{"compound": "hexagonal titanium cobalt germanide TiCoGe", "space_group": "No. 189", "method": "DFT-r2SCAN", "largest sphere-integrated spin magnetic moment [μ_B]": 1.09, "mean spin splitting ⟨ΔE_s⟩ of the filled bands (topmost 1 eV) [eV]": 0.004, "splitting between spin-up and spin-down bands averaged over the bottom 1 eV of empty states [eV]": 0.007, "maximum current spin polarization [%]": 0.0, "energy by which the best altermagnetic configuration is favored over the best non-altermagnetic one [meV per magnetic atom]": 3.0}
{"compound": "rhombohedral RbBiSeS", "space_group": "No. 160", "method": "r²SCAN+rVV10", "density-of-states mass of conduction electrons [m0]": 0.31, "effective density of states at the conduction band edge at 300 K [per cm³]": 4.3e+18, "ΔE to next CB [eV]": 1.42, "hole mass [m0]": 1.6, "density-of-states mass m_d* for holes [m0]": 10, "N_v at 300 K [per cm³]": 8.5e+20}
{"compound": "CaFe2O4-type BaLa2O4", "system": "electrons in the conduction band", "method": "HSE06+SOC", "300 K Seebeck coefficient when doped to 1e+18 carriers per cubic centimeter [μV/K]": -471, "300 K Seebeck coefficient when doped to 1e+19 carriers per cubic centimeter [μV/K]": -276, "300 K Seebeck coefficient when doped to 1e+20 carriers per cubic centimeter [μV/K]": -110, "300 K Seebeck coefficient when doped to 1e+21 carriers per cubic centimeter [μV/K]": -23}
{"compound": "zinc-blende aluminum phosphide", "space_group": "No. 216", "system": "electrons in the conduction band", "method": "r²SCAN+SOC", "(S²σ/τ)_max at T = 300 K [×10¹⁰ W/(m K² s)]": 8.2, "(S²σ/τ)_max at T = 600 K [×10¹⁰ W/(m K² s)]": 23, "(S²σ/τ)_max at T = 900 K [×10¹⁰ W/(m K² s)]": 44}
{"compound": "cubic PdAsS", "space_group": "No. 198", "method": "DFT-r2SCAN", "F_vib including zero-point energy at 50 K [meV atom⁻¹]": 35, "F_vib including zero-point energy at 100 K [meV atom⁻¹]": 32, "F_vib including zero-point energy at 200 K [meV atom⁻¹]": 16, "F_vib including zero-point energy at 298 K [meV atom⁻¹]": -10, "F_vib including zero-point energy at 600 K [meV atom⁻¹]": -133, "F_vib including zero-point energy at 1000 K [meV atom⁻¹]": -356}
{"compound": "rubidium-intercalated graphite (RbC8)", "system": "electrons in the conduction band", "method": "HSE06+SOC", "(S²σ/τ)_max at T = 600 K [×10¹⁰ W/(m K² s)]": 3.9, "(S²σ/τ)_max at T = 900 K [×10¹⁰ W/(m K² s)]": 9.0}
{"compound": "tetragonal lanthanum palladium manganese germanide LaPdMnGe2", "space_group": "No. 119", "system": "20 GPa", "method": "DFT-HSE06", "remark": "doubtful; without LO-TO splitting", "highest phonon wavenumber at q = 0 (without LO–TO splitting) [1/cm]": 303}
{"compound": "Pt2TeSe3", "space_group": "C2/m", "system": "electrons", "method": "HSE06+SOC", "900 K Seebeck coefficient when doped to 1e+18 carriers per cubic centimeter [μV/K]": -115, "900 K Seebeck coefficient when doped to 1e+19 carriers per cubic centimeter [μV/K]": -155, "900 K Seebeck coefficient when doped to 1e+20 carriers per cubic centimeter [μV/K]": -243, "900 K Seebeck coefficient when doped to 1e+21 carriers per cubic centimeter [μV/K]": -110}
{"compound": "monoclinic mercury cadmium sulfide Hg2CdS3", "space_group": "No. 9", "system": "hole-type charge carriers", "method": "HSE06+SOC", "900 K Seebeck coefficient when doped to 1e+18 carriers per cubic centimeter [μV/K]": 644, "900 K Seebeck coefficient when doped to 1e+19 carriers per cubic centimeter [μV/K]": 514, "900 K Seebeck coefficient when doped to 1e+20 carriers per cubic centimeter [μV/K]": 318, "900 K Seebeck coefficient when doped to 1e+21 carriers per cubic centimeter [μV/K]": 136}
{"compound": "beta-indium monoselenide", "system": "(0001)-plane biaxial strain: +1%", "method": "r²SCAN+D4", "computed lowest direct bandgap [eV]": 0.680, "lab value": "unstrained InSe (P63/mmc): band gap 1.27 eV (300 K, optical absorption)"}
{"compound": "film of As2Se3(010) on InAs(110)", "method": "r²SCAN+rVV10", "work of separation [J m⁻²]": 0.381, "minimum interfacial distance [Å]": 3.01, "interface dipole Δ [eV]": -0.218}
{"compound": "cubic terbium copper antimonide Tb3Cu3Sb4", "space_group": "No. 220", "system": "native Cu interstitial (Cu_i), in the growth limit that most favours this defect", "method": "r²SCAN with HSE06 band edges", "defect formation energy at mid-gap [eV]": 1.24}
{"compound": "Ba2Pd4AgSb3", "space_group": "P-4m2", "method": "DFT-r2SCAN", "PDOS(E_F) of barium 5d orbitals per eV per atom of Ba": 0.44, "PDOS(E_F) of palladium 4d orbitals per eV per atom of Pd": 0.34, "PDOS(E_F) of silver 4d orbitals per eV per atom of Ag": 0.050, "PDOS(E_F) of antimony 5s orbitals per eV per atom of Sb": 0.034, "PDOS(E_F) of antimony 5p orbitals per eV per atom of Sb": 0.61}
{"compound": "triclinic (H3O)VF6", "space_group": "No. 2", "method": "r²SCAN+rVV10", "conduction-band effective mass at 6° from the a axis [m0]": 23, "m_e* (20° from [01−1]) [m0]": 37, "m_e* (14° from [011]) [m0]": 48}
{"compound": "monoclinic Sc5CS5", "space_group": "No. 12", "method": "DFT-r2SCAN", "⟨V_Bader⟩(Sc) [Å3]": 10.1, "⟨V_Bader⟩(C) [Å3]": 19.8, "⟨V_Bader⟩(S) [Å3]": 25.8}
{"compound": "Mg2CdHgZnS5", "space_group": "Cm", "method": "DFT-HSE06", "volume [A^3/atom]": 23}
{"compound": "Fr2NbIBr5", "space_group": "I4mm", "method": "r²SCAN+rVV10", "principal component of the electric field gradient at the iodine site [×10²¹ V/m²]": 28.1, "iodine electric field gradient (EFG) asymmetry parameter": 0.42, "I quadrupolar coupling constant C_Q (absolute value) [MHz]": 468, "frequency of the uppermost I NQR line [MHz]": 136}
{"compound": "orthorhombic Mg-Cu-Al compound MgCuAl4", "space_group": "No. 63", "method": "DFT-r2SCAN", "shear elastic modulus [GPa]": 41, "Young's modulus (Y) [GPa]": 107}
{"compound": "D019 WIr3", "method": "DFT-r2SCAN", "lowest zone-centre optic mode frequency (negative when imaginary) [1/cm]": 99.20}
{"compound": "orthorhombic K2TiTeSe2", "space_group": "No. 63", "method": "r²SCAN+rVV10", "potassium 3p occupation number per atom": 6.0, "occupied K 3p band center relative to the valence band maximum [eV]": -14.01, "titanium 3d occupation number per atom": 2.7, "occupied Ti 3d band center relative to the valence band maximum [eV]": -2.30, "tellurium 5s occupation number per atom": 1.8, "occupied Te 5s band center relative to the valence band maximum [eV]": -10.02}
{"compound": "chalcopyrite Ga0.5Al0.5As", "space_group": "No. 122", "system": "missing Ga atom (V_Ga), in the growth limit that most favours this defect", "method": "r²SCAN with HSE06 band edges", "formation energy at the VBM for charge state -1 [eV]": 3.71, "formation energy at the VBM for charge state -2 [eV]": 4.49, "formation energy at the VBM for charge state -3 [eV]": 5.71}
{"compound": "trigonal Ca-Cu-Ga compound Ca2CuGa6", "space_group": "No. 164", "method": "DFT-r2SCAN", "ε_1 at 633 nm": -15, "imaginary relative permittivity (2nk) at 633 nm": 19}
{"compound": "cubic CsTaBr6 (cesium hexabromotantalate(V))", "space_group": "No. 216", "method": "r²SCAN+rVV10", "cesium 5p occupation number per atom": 6.0, "occupied Cs 5p band center relative to the valence band maximum [eV]": -6.63, "tantalum 5d occupation number per atom": 3.4, "bromine 4p occupation number per atom": 5.3, "occupied Br 4p band center relative to the valence band maximum [eV]": -1.61}
{"compound": "Li4SrP2", "space_group": "R-3m", "system": "Li vacancy, site 6c at 0 0 0.43", "method": "DFT-HSE06", "acceptor ionization energy (0/-1) [eV]": 0.04, "charge-state transition level (0/-1) under the CBM [eV]": 1.61}
{"compound": "SrRh6As4", "space_group": "P-6m2", "method": "DFT-r2SCAN", "ρλ along the worst axis [×10⁻¹⁶ Ω m²]": 19.2}
{"compound": "film of NdCd(100) on InP(100)", "method": "r²SCAN+rVV10", "remark": "this method failed a lab check: work of separation", "work of separation [J m⁻²]": 2.91}
{"compound": "P63/mmc Zr2InN(0001) on Fm-3m MgS(100)", "method": "r²SCAN+rVV10", "remark": "this method failed a lab check: work of separation", "work of separation [J m⁻²]": 1.63}
{"compound": "La4TeS3", "space_group": "P63/mmc", "method": "DFT-HSE06", "computed E_g (with SOC) [eV]": 0.00}
{"compound": "cubic strontium calcium phosphide Sr3CaP3", "space_group": "No. 198", "method": "r²SCAN+rVV10", "NN Ca–P separation [Å]": 2.95, "NN Sr–P separation [Å]": 3.01}
{"compound": "tetragonal Ir-Cu-Zn compound Ir2CuZn", "space_group": "No. 99", "system": "uniaxially strained by +0.75% along [100]", "method": "optB88-vdW", "computed band gap [eV]": 0.0}
{"compound": "monoclinic scandium gallium aluminum nitride ScGa2AlN4", "space_group": "No. 10", "method": "DFT (LDA)", "volume [A^3/atom]": 9}
{"compound": "film of Sn(100) on Ta2Ni(101)", "method": "r²SCAN+rVV10", "work of separation [J m⁻²]": 3.14, "minimum interfacial distance [Å]": 2.52, "V_CPD [eV]": -0.48}